Computed values

compound & symmetry & case & theory & average volume per atom [Å³/atom] & experimental value \\
\hline
RbCdInCl$_6$ & No. 149 & - & HSE06 & 32.2 & - \\
In(O$_2$)F$_4$ & No. 12 & - & r2SCAN+rVV10 & 12.0 & - \\
InAlO$_3$ & No. 161 & (0001) in-plane biaxial strain of -1.5% & GGA-PBEsol & 10.0 & - \\
Tl2BiP2S7 & C2/c & - & BEEF-vdW & 28.4 & volume = 25.30 Å³/atom (175 K, diffraction) \\
V7C3 & Pnma & - & r²SCAN & 10.3 & - \\
MnV$_3$Se$_8$ & No. 186 & - & r²SCAN & 21.4 & - \\
BeAl2SiN4 & Pc & - & r²SCAN & 9.3 & - \\
TaTiMo4 & P-3m1 & - & PET-OMat-S (machine-learned potential) & 16.2 & - \\
ZnRu$_2$B$_2$ & No. 127 & - & MACE-MPA-0 (machine-learned potential) & 10.2 & - \\
K$_2$VTe$_3$O$_{12}$ & No. 166 & - & r²SCAN & 14.1 & - \\
SnGeO$_4$ & No. 47 & uniaxial strain ∥ [100]: +4.5% & r²SCAN & 10.9 & - \\
SrAuP & No. 187 & - & r²SCAN & 23.2 & - \\
KPbSb & No. 186 & - & PET-MAD-S 1.6+D3(BJ) (machine-learned potential) & 37.0 & - \\
Mo$_2$Te$_3$Se & No. 6 & - & r2SCAN+rVV10 & 25.2 & - \\
Ta$_7$Ru & No. 139 & - & r²SCAN & 17.3 & - \\
Eu$_3$NbO$_7$ & No. 2 & - & r²SCAN & 13.8 & - \\